Simulation summary

Task: estimate the r2SCAN+U result for Ni5MnO4(BO3)2 [No. 62].
Answer: largest atomic moment 2.67 μB, magnetisation 0.00 T and lead of parallel spins over the best other order -35 meV per magnetic atom

Q: What does DFT-r2SCAN give for Ti2AsS [P-6m2]?
A: The largest atomic moment is 0.51 μB, the magnetisation is 0.24 T, the size of the spin polarisation at Fermi level is 3 % and the lead of parallel spins over the best other order is 9.6 meV per magnetic atom.

Task: estimate the r2SCAN+U result for BaTi2O4 [No. 8] (remark: the magnetic order is undecided).
Answer: largest atomic moment 0.55 μB, magnetisation 0.02 T and size of the spin polarisation at Fermi level 2 %

Q: What does r2SCAN+rVV10 give for PaSc [No. 123] (remark: the magnetic order is undecided)?
A: The largest atomic moment is 0.40 μB, the magnetisation is 0.00 T, the size of the spin polarisation at Fermi level is 0.00 % and the lead of parallel spins over the best other order is -3 meV per magnetic atom.

Task: estimate the DFT-r2SCAN result for Ga2TiO2 [No. 8] (remark: the magnetic order is undecided).
Answer: largest atomic moment 0.28 μB, magnetisation 0.04 T and size of the spin polarisation at Fermi level 44 %

Task: estimate the DFT-r2SCAN result for Ru4GeAs3 [No. 146].
Answer: largest atomic moment 0.24 μB, magnetisation 0.09 T, size of the spin polarisation at Fermi level 73 % and lead of parallel spins over the best other order 7 meV per magnetic atom

Experimentally, Sr2CoTeO6 (P21/c) has an ordered moment of 2.25 μB (for Co, 4 K, neutron powder diffraction).
Task: estimate the r2SCAN+U result for Sr2CoTeO6 [No. 14].
Answer: largest atomic moment 2.61 μB, magnetisation 0.00 T and lead of parallel spins over the best other order -13 meV per magnetic atom

Task: estimate the DFT-r2SCAN result for Fe5Ni7 [No. 12].
Answer: largest atomic moment 3.01 μB, magnetisation 1.68 T, size of the spin polarisation at Fermi level 57 % and lead of parallel spins over the best other order 65 meV per magnetic atom

As measured, Mn3Si (DO3, Fm-3m) has an ordered moment of 0.19 μB (for Mn, A,C site).
Task: estimate the DFT-r2SCAN result for Mn3Si [No. 194].
Answer: largest atomic moment 3.36 μB, magnetisation 0.55 T, size of the spin polarisation at Fermi level 21 % and lead of parallel spins over the best other order -83.1 meV per magnetic atom

Task: estimate the DFT-r2SCAN result for FePt2N [No. 129].
Answer: largest atomic moment 3.09 μB, magnetisation 0.00 T, size of the spin polarisation at Fermi level 0.00 % and lead of parallel spins over the best other order -19.1 meV per magnetic atom

Q: What does DFT-r2SCAN give for CeRhGe [No. 62]?
A: The largest atomic moment is 0.79 μB, the magnetisation is 0.00 T, the size of the spin polarisation at Fermi level is 0.00 % and the lead of parallel spins over the best other order is -9 meV per magnetic atom.

Q: What does r2SCAN+rVV10 give for Mo2S5 [No. 166] (remark: the magnetic order is undecided)?
A: The largest atomic moment is 0.15 μB, the magnetisation is 0.02 T, the size of the spin polarisation at Fermi level is 40 % and the lead of parallel spins over the best other order is 4 meV per magnetic atom.

Q: What does r2SCAN+U give for Na6Co4O9Cl [No. 8]?
A: The largest atomic moment is 1.10 μB, the magnetisation is 0.02 T, the size of the spin polarisation at Fermi level is 3 % and the lead of parallel spins over the best other order is 2358.7 meV per magnetic atom.

Q: What does r2SCAN+U give for HfW4O12 [No. 139]?
A: The largest atomic moment is 0.41 μB, the magnetisation is 0.00 T and the lead of parallel spins over the best other order is -33 meV per magnetic atom.

Q: What does DFT-r2SCAN give for Zn3Fe2SiS8 [No. 4]?
A: The largest atomic moment is 3.44 μB, the magnetisation is 0.00 T and the lead of parallel spins over the best other order is -443 meV per magnetic atom.

Task: estimate the DFT-PBEsol result for NiAl2O4 [No. 91].
Answer: largest atomic moment 1.52 μB, magnetisation 0.00 T and lead of parallel spins over the best other order -14 meV per magnetic atom

Q: What does DFT-r2SCAN give for Ti5VFe4 [No. 123]?
A: The largest atomic moment is 1.81 μB, the magnetisation is 0.00 T, the size of the spin polarisation at Fermi level is 0.00 % and the lead of parallel spins over the best other order is -182 meV per magnetic atom.

Q: What does DFT-HSE06 give for Sr2YMn2FeO9 [P-3c1]?
A: The largest atomic moment is 3.95 μB, the magnetisation is 0.00 T and the lead of parallel spins over the best other order is -3 meV per magnetic atom.

Q: What does r2SCAN+U give for MnFe3Rh4O12 [No. 187]?
A: The largest atomic moment is 3.71 μB, the magnetisation is 0.00 T and the lead of parallel spins over the best other order is -198 meV per magnetic atom.

Task: estimate the r2SCAN+rVV10 result for TaFe2As3 [No. 194].
Answer: largest atomic moment 2.45 μB, magnetisation 0.00 T, size of the spin polarisation at Fermi level 0.00 % and lead of parallel spins over the best other order -113 meV per magnetic atom

Q: What does DFT-r2SCAN give for Mg2HfVN4 [I-4m2]?
A: The largest atomic moment is 0.80 μB, the magnetisation is 0.00 T and the lead of parallel spins over the best other order is -60 meV per magnetic atom.

Task: estimate the DFT-r2SCAN result for G-phase Ta6Fe16Si7.
Answer: largest atomic moment 2.29 μB, magnetisation 0.00 T, size of the spin polarisation at Fermi level 0.00 % and lead of parallel spins over the best other order -36 meV per magnetic atom

Task: estimate the r2SCANh result for Mn2ZnAl6Sb6Te3 [No. 146].
Answer: largest atomic moment 4.45 μB, magnetisation 0.00 T and lead of parallel spins over the best other order -30 meV per magnetic atom

Task: estimate the r2SCAN+U result for Mo2O5 [No. 66].
Answer: largest atomic moment 1.51 μB, magnetisation 0.00 T and lead of parallel spins over the best other order -1 meV per magnetic atom

Task: estimate the DFT-r2SCAN result for NbOF [P4/mmm] (remark: the magnetic order is undecided).
Answer: largest atomic moment 0.55 μB, magnetisation 0.12 T, size of the spin polarisation at Fermi level 57 % and lead of parallel spins over the best other order 0.0 meV per magnetic atom

Task: estimate the DFT-r2SCAN result for MnFeGa [No. 194].
Answer: largest atomic moment 3.49 μB, magnetisation 1.75 T, size of the spin polarisation at Fermi level 70 % and lead of parallel spins over the best other order 29 meV per magnetic atom

Q: What does DFT-r2SCAN give for BaNdEuNbO6 [No. 2] (remark: 4f moments left out)?
A: The largest atomic moment is 6.66 μB, the magnetisation is 0.00 T and the lead of parallel spins over the best other order is -1 meV per magnetic atom.

Q: What does DFT-HSE06 give for CoO2 [No. 87]?
A: The largest atomic moment is 0.87 μB, the magnetisation is 0.00 T and the lead of parallel spins over the best other order is -10 meV per magnetic atom.

Task: estimate the DFT-r2SCAN result for DyUO4 [No. 141] (remark: 4f moments left out).
Answer: largest atomic moment 0.95 μB, magnetisation 0.15 T and lead of parallel spins over the best other order 4 meV per magnetic atom

Task: estimate the DFT-r2SCAN result for Tb2Fe2NiSi5 [No. 72] (remark: 4f moments left out).
Answer: largest atomic moment 1.49 μB, magnetisation 0.00 T, size of the spin polarisation at Fermi level 0.00 % and lead of parallel spins over the best other order -45 meV per magnetic atom

Task: estimate the r2SCAN+U result for FeIn2SnO6 [No. 73].
Answer: largest atomic moment 3.46 μB, magnetisation 0.00 T and lead of parallel spins over the best other order -3 meV per magnetic atom

Task: estimate the DFT-r2SCAN result for WMo2O6 [P42/mnm].
Answer: largest atomic moment 0.84 μB, magnetisation 0.00 T and lead of parallel spins over the best other order -48 meV per magnetic atom